First-principles data

## rock-salt NaBr, at 6 GPa
PET-OMAD-S (machine-learned potential) results
G<sub>VRH</sub>: 19.79 GPa
Hill Young's modulus E<sub>H</sub>: 52.52 GPa
elastic stiffness constant C<sub>11</sub>: 110.1 GPa
elastic stiffness constant C<sub>12</sub>: 20.87 GPa
elastic stiffness constant C<sub>44</sub>: 10.67 GPa
isotropic Poisson ratio (VRH): 0.327
experiment: NaBr (Fm-3m) at ambient pressure: shear modulus 11.6 GPa, Young's modulus 29 GPa, C11 48 GPa (4.2 K); NaBr (cubic, Fm-3m) at ambient pressure: C12 10.01 GPa (single crystal, 300 K), C44 9.96 GPa (single crystal, 298 K), Poisson's ratio 0.26 (293 K, polycrystal average from single-crystal data)

## layered LiCoO2 (space group R-3m)
DFT (PBEsol) results
G<sub>VRH</sub>: 91.94 GPa
Hill Young's modulus E<sub>H</sub>: 231.6 GPa
elastic stiffness constant C<sub>11</sub>: 369.5 GPa
elastic stiffness constant C<sub>12</sub>: 113.6 GPa
elastic stiffness constant C<sub>13</sub>: 75.91 GPa
elastic stiffness constant C<sub>33</sub>: 225.5 GPa
experiment: shear modulus 80 GPa (pulse-echo ultrasound), Young's modulus 198 GPa (pulse-echo ultrasound)

## ordered TaAs<sub>0.5</sub>P<sub>0.5</sub> (space group Pc)
DFT (PBEsol) results
G<sub>VRH</sub>: 116.8 GPa
Hill Young's modulus E<sub>H</sub>: 294.5 GPa
maximum phonon frequency at Γ (simulation cell): 388.6 cm^-1
alloy formation enthalpy from the I41md parent compounds TaP and TaAs: 18.97 meV/atom
isotropic Poisson ratio (VRH): 0.261
aggregate compressional wave velocity V<sub>P</sub>: 5.498 km/s

## Sr5CaN2Bi2 (space group I4/mmm)
PET-OMAD-S (machine-learned potential) results
G<sub>VRH</sub>: 42.22 GPa
Hill Young's modulus E<sub>H</sub>: 98.35 GPa
maximum phonon frequency at Γ (simulation cell): 403.5 cm^-1
alloy formation enthalpy from the Pm-3m parent compounds Ca<sub>3</sub>NBi and Sr<sub>3</sub>NBi: 8.351 meV/atom
isotropic Poisson ratio (VRH): 0.165
aggregate compressional wave velocity V<sub>P</sub>: 4.289 km/s

## LiPbH<sub>3</sub> (space group Pm-3m), on the lattice of LiBaH3
LAK results
G<sub>VRH</sub>: 24.17 GPa
Hill Young's modulus E<sub>H</sub>: 53.93 GPa
elastic stiffness constant C<sub>11</sub>: 57.35 GPa
elastic stiffness constant C<sub>44</sub>: 23.34 GPa

## HfWC (space group P3m1)
PET-OMat-S (machine-learned potential) results
G<sub>VRH</sub>: 106.3 GPa
Hill Young's modulus E<sub>H</sub>: 274.6 GPa
elastic stiffness constant C<sub>11</sub>: 399.2 GPa
elastic stiffness constant C<sub>12</sub>: 117.8 GPa
elastic stiffness constant C<sub>13</sub>: 135.9 GPa
elastic stiffness constant C<sub>33</sub>: 396.7 GPa

## ordered BaSi<sub>0.5</sub>Ge<sub>1.5</sub> (space group Imm2)
PET-MAD-S 1.6 (machine-learned potential) results
G<sub>VRH</sub>: 24.96 GPa
Hill Young's modulus E<sub>H</sub>: 62.45 GPa
maximum phonon frequency at Γ (simulation cell): 327.0 cm^-1
alloy formation enthalpy from the I41/amd parent compounds BaGe<sub>2</sub> and BaSi<sub>2</sub>: 1.265 meV/atom

## ZnSnSb<sub>2</sub> (space group I-42d)
PET-OMAD-S (machine-learned potential) results
G<sub>VRH</sub>: 20.42 GPa
Hill Young's modulus E<sub>H</sub>: 53.03 GPa
elastic stiffness constant C<sub>11</sub>: 60.01 GPa
elastic stiffness constant C<sub>12</sub>: 34.75 GPa
elastic stiffness constant C<sub>13</sub>: 35.29 GPa
elastic stiffness constant C<sub>33</sub>: 64.27 GPa

## W2CSi (space group P-6m2)
PET-MAD-S 1.6 (machine-learned potential) results
G<sub>VRH</sub>: 146.8 GPa
Hill Young's modulus E<sub>H</sub>: 374.6 GPa
elastic stiffness constant C<sub>11</sub>: 430.6 GPa
elastic stiffness constant C<sub>12</sub>: 154.8 GPa
elastic stiffness constant C<sub>13</sub>: 224.5 GPa
elastic stiffness constant C<sub>33</sub>: 443.9 GPa

## Sr3PbTe4 (space group Pm-3m)
PET-OMAD-S (machine-learned potential) results
G<sub>VRH</sub>: 19.93 GPa
Hill Young's modulus E<sub>H</sub>: 50.19 GPa
maximum phonon frequency at Γ (simulation cell): 131.3 cm^-1
isotropic Poisson ratio (VRH): 0.259
aggregate compressional wave velocity V<sub>P</sub>: 3.267 km/s
aggregate shear-wave velocity V<sub>S</sub>: 1.862 km/s

## ordered InP<sub>0.5</sub>Sb<sub>0.5</sub> (space group P3m1)
PET-OMAD-S (machine-learned potential) results
G<sub>VRH</sub>: 20.65 GPa
Hill Young's modulus E<sub>H</sub>: 54.44 GPa
elastic stiffness constant C<sub>11</sub>: 78.14 GPa
elastic stiffness constant C<sub>12</sub>: 39.29 GPa
elastic stiffness constant C<sub>13</sub>: 28.87 GPa
elastic stiffness constant C<sub>33</sub>: 99.55 GPa

## cubic Mg<sub>2</sub>Si
DFT (PBEsol) results
G<sub>VRH</sub>: 46.82 GPa
Hill Young's modulus E<sub>H</sub>: 110.0 GPa
elastic stiffness constant C<sub>11</sub>: 119.6 GPa
elastic stiffness constant C<sub>12</sub>: 24.77 GPa
elastic stiffness constant C<sub>44</sub>: 46.43 GPa
isotropic Poisson ratio (VRH): 0.175
experiment: shear modulus 47.6 GPa (single crystal, isotropic average of measured single-crystal elastic constants), Young's modulus 110 GPa (resonant ultrasound), C11 121 GPa (single crystal, 298 K, adiabatic), C12 22 GPa, C44 46.4 GPa (single crystal, 298 K, adiabatic), Poisson's ratio 0.18

## C15 YNi<sub>2</sub>
PET-OMAD-S (machine-learned potential) results
G<sub>VRH</sub>: 52.51 GPa
Hill Young's modulus E<sub>H</sub>: 137.8 GPa
elastic stiffness constant C<sub>11</sub>: 177.1 GPa
elastic stiffness constant C<sub>12</sub>: 94.29 GPa
elastic stiffness constant C<sub>44</sub>: 61.58 GPa
isotropic Poisson ratio (VRH): 0.312

## RuTi<sub>2</sub>C<sub>2</sub>N (space group P-3m1)
PET-OMat-S (machine-learned potential) results
G<sub>VRH</sub>: 123.1 GPa
Hill Young's modulus E<sub>H</sub>: 320.8 GPa
elastic stiffness constant C<sub>11</sub>: 417.9 GPa
elastic stiffness constant C<sub>12</sub>: 217.2 GPa
elastic stiffness constant C<sub>13</sub>: 198.7 GPa
elastic stiffness constant C<sub>33</sub>: 385.6 GPa

## δ-TiCu
MACE-MPA-0 (machine-learned potential) results
G<sub>VRH</sub>: 33.37 GPa
Hill Young's modulus E<sub>H</sub>: 91.25 GPa
elastic stiffness constant C<sub>11</sub>: 129.3 GPa
elastic stiffness constant C<sub>12</sub>: 101.7 GPa
elastic stiffness constant C<sub>13</sub>: 106.7 GPa
elastic stiffness constant C<sub>33</sub>: 146.4 GPa
experiment: TiCu (amorphous): Young's modulus 96.7 GPa (293 K)

## TiNb<sub>3</sub>C<sub>4</sub> (space group Pm-3m)
PET-OMAD-S (machine-learned potential) results
G<sub>VRH</sub>: 151.4 GPa
Hill Young's modulus E<sub>H</sub>: 381.6 GPa
maximum phonon frequency at Γ (simulation cell): 596.4 cm^-1
alloy formation enthalpy from the Fm-3m parent compounds TiC and NbC: -25.90 meV/atom
isotropic Poisson ratio (VRH): 0.260
aggregate compressional wave velocity V<sub>P</sub>: 8.039 km/s

## ordered MgTe<sub>0.25</sub>Se<sub>0.75</sub> (space group Cm)
DFT (PBEsol) results
G<sub>VRH</sub>: 13.43 GPa
Hill Young's modulus E<sub>H</sub>: 36.57 GPa
maximum phonon frequency at Γ (simulation cell): 303.5 cm^-1
alloy formation enthalpy from the P63mc parent compounds MgTe and MgSe: 15.89 meV/atom
isotropic Poisson ratio (VRH): 0.362
aggregate compressional wave velocity V<sub>P</sub>: 4.245 km/s

## NbMo (space group Cmme)
MACE-MPA-0 (machine-learned potential) results
G<sub>VRH</sub>: 68.84 GPa
Hill Young's modulus E<sub>H</sub>: 189.3 GPa
isotropic Poisson ratio (VRH): 0.375
aggregate compressional wave velocity V<sub>P</sub>: 6.085 km/s
aggregate shear-wave velocity V<sub>S</sub>: 2.722 km/s
θ<sub>D</sub> from the mean sound velocity: 356.4 K
experiment: Nb0.5Mo0.5 (alloy, bcc, Im-3m): Debye temperature 380 K (calorimetric)

## TiCoCuAg (space group P4mm)
PET-OMat-S (machine-learned potential) results
G<sub>VRH</sub>: 35.61 GPa
Hill Young's modulus E<sub>H</sub>: 97.59 GPa
elastic stiffness constant C<sub>11</sub>: 154.2 GPa
elastic stiffness constant C<sub>12</sub>: 131.9 GPa
elastic stiffness constant C<sub>13</sub>: 112.2 GPa
elastic stiffness constant C<sub>33</sub>: 128.6 GPa

## rock-salt ZrC (space group Fm-3m)
PET-MAD-S 1.6 (machine-learned potential) results
G<sub>VRH</sub>: 155.4 GPa
Hill Young's modulus E<sub>H</sub>: 374.0 GPa
elastic stiffness constant C<sub>11</sub>: 450.6 GPa
elastic stiffness constant C<sub>12</sub>: 90.10 GPa
elastic stiffness constant C<sub>44</sub>: 140.7 GPa
isotropic Poisson ratio (VRH): 0.203
experiment: shear modulus 163.5 GPa (isotropic average), Young's modulus 400 GPa (298 K), C11 472 GPa (cubic, single crystal, 298 K), C12 98.7 GPa (cubic, single crystal, 298 K), C44 160 GPa (rock salt (B1)), Poisson's ratio 0.196

## HfGeS (space group P4/nmm)
PET-OMAD-S (machine-learned potential) results
G<sub>VRH</sub>: 75.20 GPa
Hill Young's modulus E<sub>H</sub>: 189.5 GPa
elastic stiffness constant C<sub>11</sub>: 214.7 GPa
elastic stiffness constant C<sub>12</sub>: 106.4 GPa
elastic stiffness constant C<sub>13</sub>: 72.91 GPa
elastic stiffness constant C<sub>33</sub>: 251.9 GPa

## AgAl (space group P6<sub>3</sub>/mmc)
PET-OMat-S (machine-learned potential) results
G<sub>VRH</sub>: 27.36 GPa
Hill Young's modulus E<sub>H</sub>: 74.22 GPa
elastic stiffness constant C<sub>11</sub>: 112.5 GPa
elastic stiffness constant C<sub>12</sub>: 77.11 GPa
elastic stiffness constant C<sub>13</sub>: 56.75 GPa
elastic stiffness constant C<sub>33</sub>: 175.2 GPa

## NaInO<sub>2</sub> (space group R-3m), +2.4% biaxial strain in the (0001) plane
DFT (PBEsol) results
G<sub>VRH</sub>: 53.72 GPa
Hill Young's modulus E<sub>H</sub>: 133.2 GPa
elastic stiffness constant C<sub>11</sub>: 194.8 GPa
elastic stiffness constant C<sub>12</sub>: 61.82 GPa
elastic stiffness constant C<sub>13</sub>: 37.96 GPa

## D022 InPd<sub>3</sub>
PET-OMAD-S (machine-learned potential) results
G<sub>VRH</sub>: 49.78 GPa
Hill Young's modulus E<sub>H</sub>: 135.4 GPa
elastic stiffness constant C<sub>11</sub>: 210.7 GPa
elastic stiffness constant C<sub>12</sub>: 113.4 GPa
elastic stiffness constant C<sub>13</sub>: 151.8 GPa
elastic stiffness constant C<sub>33</sub>: 197.3 GPa

## RuTe<sub>2</sub> (space group Pa-3)
DFT (PBEsol) results
G<sub>VRH</sub>: 84.51 GPa
Hill Young's modulus E<sub>H</sub>: 208.7 GPa
elastic stiffness constant C<sub>11</sub>: 275.9 GPa
elastic stiffness constant C<sub>12</sub>: 58.54 GPa
elastic stiffness constant C<sub>44</sub>: 71.37 GPa
isotropic Poisson ratio (VRH): 0.234

## Sr2ZrNbO6 (space group P4/mmm)
MACE-MPA-0 (machine-learned potential) results
G<sub>VRH</sub>: 77.59 GPa
Hill Young's modulus E<sub>H</sub>: 200.2 GPa
elastic stiffness constant C<sub>11</sub>: 316.4 GPa
elastic stiffness constant C<sub>12</sub>: 81.01 GPa
elastic stiffness constant C<sub>13</sub>: 81.97 GPa
elastic stiffness constant C<sub>33</sub>: 306.6 GPa

## InYAl<sub>2</sub>N<sub>4</sub> (space group I-4)
DFT (PBEsol) results
G<sub>VRH</sub>: 57.76 GPa
Hill Young's modulus E<sub>H</sub>: 154.3 GPa
elastic stiffness constant C<sub>11</sub>: 224.0 GPa
elastic stiffness constant C<sub>12</sub>: 128.2 GPa
elastic stiffness constant C<sub>13</sub>: 139.2 GPa

## Lu<sub>3</sub>InC (space group Pm-3m)
PET-OMAD-S (machine-learned potential) results
G<sub>VRH</sub>: 65.51 GPa
Hill Young's modulus E<sub>H</sub>: 157.6 GPa
elastic stiffness constant C<sub>11</sub>: 192.6 GPa
elastic stiffness constant C<sub>12</sub>: 36.49 GPa
elastic stiffness constant C<sub>44</sub>: 58.26 GPa
isotropic Poisson ratio (VRH): 0.203

## ordered W<sub>0.5</sub>Mo<sub>0.5</sub>Si<sub>2</sub> (space group Cmmm)
PET-MAD-S 1.6 (machine-learned potential) results
G<sub>VRH</sub>: 176.3 GPa
Hill Young's modulus E<sub>H</sub>: 407.5 GPa
isotropic Poisson ratio (VRH): 0.156
aggregate compressional wave velocity V<sub>P</sub>: 7.277 km/s
aggregate shear-wave velocity V<sub>S</sub>: 4.647 km/s
θ<sub>D</sub> from the mean sound velocity: 641.8 K

## TaWMoN<sub>3</sub> (space group P3m1)
SevenNet-0 (machine-learned potential) results
G<sub>VRH</sub>: 99.59 GPa
Hill Young's modulus E<sub>H</sub>: 273.8 GPa
elastic stiffness constant C<sub>11</sub>: 505.3 GPa
elastic stiffness constant C<sub>12</sub>: 316.3 GPa
elastic stiffness constant C<sub>13</sub>: 228.4 GPa
elastic stiffness constant C<sub>33</sub>: 727.7 GPa

## galena (PbS) (space group Fm-3m)
PET-OMAD-S (machine-learned potential) results
G<sub>VRH</sub>: 25.23 GPa
Hill Young's modulus E<sub>H</sub>: 65.36 GPa
elastic stiffness constant C<sub>11</sub>: 136.2 GPa
elastic stiffness constant C<sub>12</sub>: 11.69 GPa
elastic stiffness constant C<sub>44</sub>: 12.34 GPa
isotropic Poisson ratio (VRH): 0.295
experiment: shear modulus 31.9 GPa (295 K, Voigt-Reuss-Hill average of measured elastic constants), Young's modulus 68.95 GPa (polycrystal, resonant ultrasound spectroscopy), C11 126.1 GPa (rock salt, 300 K), C12 29.8 GPa (300 K), C44 25 GPa (galena, single crystal, 298 K), Poisson's ratio 0.27 (polycrystal, PECS sintered)

## S (space group Pmma)
MACE-MPA-0 (machine-learned potential) results
remark: doubtful: it relaxed to a cell whose proportions differ from the given one's by over 8%
G<sub>VRH</sub>: 10.51 GPa
Hill Young's modulus E<sub>H</sub>: 26.88 GPa
isotropic Poisson ratio (VRH): 0.279
aggregate compressional wave velocity V<sub>P</sub>: 3.836 km/s
aggregate shear-wave velocity V<sub>S</sub>: 2.124 km/s
θ<sub>D</sub> from the mean sound velocity: 248.2 K
experiment: S (Fddd): Young's modulus 19.5 GPa; S (amorphous, glassy): shear modulus 2.1 GPa (273 K), Poisson's ratio 0.379 (273 K); S (α, orthorhombic, Fddd): Debye temperature 527 K (298 K)